{"compound": "BaBr₈Cs₆", "space_group": "R3̄", "method": "r2SCAN+rVV10", "closest Ba–Br contact distance [Å]": 3.19, "closest Cs–Br contact distance [Å]": 3.59}
{"compound": "AgInSSe", "space_group": "R3̄m", "method": "r2SCAN", "remark": "doubtful", "harmonic mean of the directional hole effective masses [m₀]": 0.727}
{"compound": "cubic Heusler GaMn₃", "system": "under 1.5 GPa", "expt.": "GaMn3 (D0_3, Fm-3m): a = 5.91 Å (cubic, out-of-plane parameter, film on V (001)); GaMn3 (tetragonal, I4/mmm) at ambient pressure: density = 7184 kg/m³ (300 K, from X-ray cell)", "method": "PBEsol", "unit-cell edge length a [Å]": 5.709, "ρ [g/cm3]": 8.373, "⟨dNN⟩ [Å]": 2.472, "min. Ga–1NN distance [Å]": 2.472, "longest Ga bond length in the first coordination shell [Å]": 2.472, "volume strain εV [%]": -0.825}
{"compound": "Cl₄Rb₂Zn", "space_group": "I4/mmm", "system": "at the lattice parameters of Rb₂CdCl₄", "method": "PBEsol", "remark": "without LO-TO splitting", "highest-frequency Γ mode without LO–TO splitting [1/cm]": 251}
{"compound": "Ge₄Pd₄Tm₃", "space_group": "Immm", "method": "r2SCAN", "bare conduction-electron plasma energy Ep [eV]": 3.13, "lowest unscreened intraband plasma energy over electric-field directions [eV]": 2.59, "lowest plasmon energy [eV]": 15.75, "total solar absorptance of an opaque surface [%]": 52, "daylight transmission at 10 nm thickness [%]": 28, "width of the hyperbolic region [eV]": 0.00}
{"compound": "As₂Mn₄Zr", "space_group": "P4₂/mnm", "method": "r2SCAN", "Fermi-level DOS projected onto Zr 4d orbitals (per eV per Zr atom)": 1.14, "Fermi-level DOS projected onto Mn 3d orbitals (per eV per Mn atom)": 0.82, "Fermi-level DOS projected onto As 4s orbitals (per eV per As atom)": 0.007, "Fermi-level DOS projected onto As 4p orbitals (per eV per As atom)": 0.099}
{"compound": "Mg7Rh2Sn2", "space_group": "Immm", "method": "r2SCAN", "Fermi-level density of states g(EF) in the presence of SOC [per eV per atom]": 0.32}
{"compound": "BC₂F₁₃OSe", "space_group": "P1", "method": "DD-r2SCANH with spin-orbit coupling", "calculated VBM–CBM gap [eV]": 10.6}
{"compound": "N₄Sc₄Zr(101̄4)", "space_group": "R3̄m", "method": "r2SCAN", "surface energy [J/m2]": 1.9}
{"compound": "Al₃Ir₂Ti", "space_group": "Pmc2₁", "method": "r2SCAN", "3d orbital population per Ti atom (occupied states)": 2.8, "centre of gravity of the occupied Ti 3d states with respect to the Fermi energy [eV]": -2.32, "5d orbital population per Ir atom (occupied states)": 8.1, "centre of gravity of the occupied Ir 5d states with respect to the Fermi energy [eV]": -3.35, "3p orbital population per Al atom (occupied states)": 2.2, "centre of gravity of the occupied Al 3p states with respect to the Fermi energy [eV]": -4.10}
{"compound": "Ti2Ni4Zn3", "space_group": "C2/m", "method": "r2SCAN", "interband part of Im ε(ω) at a photon energy of 3 eV": 22, "interband part of Im ε(ω) at a photon energy of 5 eV": 6.3}
{"compound": "Ta5B6 on O-terminated diamond(001)", "method": "r2SCAN with HSE06 band edges", "remark": "this method failed its lab check", "barrier height ΦBn [eV]": 4.01, "barrier height ΦBp [eV]": 1.29}
{"compound": "Cu₂CdSi₀.₇₅Ge₀.₂₅S₄", "space_group": "Pmn2₁", "system": "random substitutional alloy", "method": "HSE06", "calculated VBM–CBM gap [eV]": 2.1}
{"compound": "HfPtS₂Se₂", "space_group": "P3m1", "method": "r2SCAN+D3(BJ)", "V/N [Å3/atom]": 22}
{"compound": "Ga5P4Sb", "space_group": "R3m", "method": "GFN1-xTB (tight binding)", "G_Hill [GPa]": 29.32, "E_VRH [GPa]": 76.59, "C11 [GPa]": 107.6, "C12 [GPa]": 51.66, "C13 [GPa]": 36.00, "C33 [GPa]": 130.1}
{"compound": "RhSiZr₂", "space_group": "Pmc2₁", "method": "r2SCAN", "electronic DOS at the Fermi energy [per eV per atom]": 0.80}
{"compound": "MgPd6Te", "space_group": "P4/mmm", "method": "r2SCAN", "Fermi-level DOS projected onto Pd 4d orbitals (per eV per Pd atom)": 0.53, "Fermi-level DOS projected onto Te 5s orbitals (per eV per Te atom)": 0.015, "Fermi-level DOS projected onto Te 5p orbitals (per eV per Te atom)": 0.65}
{"compound": "Ag₂F₄Mg", "space_group": "I4/mmm", "method": "r2SCAN", "modulus of rigidity (G) [GPa]": 13.0, "Young's modulus [GPa]": 37.1, "Poisson ratio": 0.42, "ρ [g/cm3]": 5.70, "bulk modulus −V(∂P/∂V) [GPa]": 80.2, "Ranganathan–Ostoja-Starzewski anisotropy index": 19}
{"compound": "AsCrCuO₆", "space_group": "P4₂nm", "method": "r2SCAN+U", "V/N [Å3/atom]": 9}
{"compound": "Ag₃LiO₂", "space_group": "Ibam", "system": "p-type transport", "method": "r2SCAN + spin-orbit coupling", "remark": "The undoped crystal's own electrons and holes change the coefficient by 10 μV/K or more up to 10¹⁸ per cm³ at 900 K, and the second set's often at heavier doping and lower temperature too. Those values hang on the gap, and on giving electrons and holes the same relaxation time. r2SCAN usually makes a gap too narrow. HSE06 gives these bands a gap of 1.83 eV", "thermopower at 300 K for a doping level of 1e+18 cm⁻³ [μV/K]": 481, "thermopower at 300 K for a doping level of 1e+19 cm⁻³ [μV/K]": 288, "thermopower at 300 K for a doping level of 1e+20 cm⁻³ [μV/K]": 129, "thermopower at 300 K for a doping level of 1e+21 cm⁻³ [μV/K]": 70}
{"compound": "TmFe4B", "space_group": "P6/mmm", "method": "r2SCAN", "mean Bader effective charge QB of Tm [e]": 1.56, "mean Bader effective charge QB of Fe [e]": -0.18, "mean Bader effective charge QB of B [e]": -0.85}
{"compound": "KCuH2", "space_group": "I-42d", "method": "rev-vdW-DF2", "lowest q = 0 optical phonon frequency ν_opt (minus sign if imaginary) [1/cm]": 86.52}
{"compound": "HgZn2Te3", "space_group": "Imm2", "method": "GAM", "enthalpy of formation [eV/atom]": -0.2}
{"compound": "Au₃La₂Y₂", "space_group": "I2₁3", "method": "r2SCAN", "interband part of Im ε(ω) at a photon energy of 3 eV": 4.8, "interband part of Im ε(ω) at a photon energy of 5 eV": 7.5}
{"compound": "AlN(0001) with a Zr₅Si₃ overlayer", "method": "r2SCAN", "interface energy [J/m2]": 2.13}
{"compound": "In₄MgSn₅", "space_group": "P4/mmm", "method": "r2SCAN", "Fermi-level DOS projected onto In 5s orbitals (per eV per In atom)": 0.14, "Fermi-level DOS projected onto In 5p orbitals (per eV per In atom)": 0.27, "Fermi-level DOS projected onto Sn 5s orbitals (per eV per Sn atom)": 0.071, "Fermi-level DOS projected onto Sn 5p orbitals (per eV per Sn atom)": 0.50}
{"compound": "C₁₁H₂₂INO₂", "space_group": "P2₁", "method": "r2SCAN+rVV10 shifted to the HSE06 gap", "photon energy hν at the 1 per micron onset of direct absorption [eV]": 5.69, "calculated energy difference ΔE (absorption onset minus band gap) [eV]": 0.01, "photon energy hν at the 10 per micron onset of direct absorption [eV]": 5.97, "absorption coefficient at 589 nm from direct transitions [per μm]": 0.00, "theoretical maximum power conversion efficiency of a 0.5 μm thick solar cell from direct absorption [%]": 0.0}
{"compound": "Cu₂S₂Tl", "space_group": "I4/mmm", "expt.": "volume = 19.09 Å³/atom (diffraction)", "method": "r2SCAN", "V/N [Å3/atom]": 19}
{"compound": "ZnMoO4", "space_group": "P2/c", "system": "Pb on Zn's site", "method": "the study of a defect in HSE06 (with r2SCAN's lattice and size correction)", "donor level below the CBM (HSE06) [eV]": 1.57, "depth of the deepest CTL from the closest band edge (HSE06 hybrid functional) [eV]": 1.57}
{"compound": "CdORaSe", "space_group": "P6₃mc", "method": "r2SCAN + spin-orbit coupling", "valence-band spin splitting [meV]": 0.00, "spin-orbit-induced spin splitting in the conduction band [meV]": 5, "CB spin-splitting coefficient α [eV Å]": 0.33}
{"compound": "Zr7Sn", "space_group": "Fm-3m", "method": "r2SCAN", "modulus of rigidity (G) [GPa]": 37.0, "Young's modulus [GPa]": 98.5, "Poisson ratio": 0.33, "ρ [g/cm3]": 6.90, "bulk modulus −V(∂P/∂V) [GPa]": 97.4, "Ranganathan–Ostoja-Starzewski anisotropy index": 2.3}
{"compound": "AcBiO₆Ra₂", "space_group": "R3̄", "method": "r2SCAN", "EFG Vzz (Ac) [×10²¹ V/m²]": 10.4, "asymmetry parameter of the electric field gradient at Ac": 0.00, "EFG Vzz (O) [×10²¹ V/m²]": 7.62, "asymmetry parameter of the electric field gradient at O": 0.16, "absolute value of the nuclear quadrupole coupling constant of oxygen [MHz]": 4.72, "frequency of the uppermost O NQR line [MHz]": 1.41}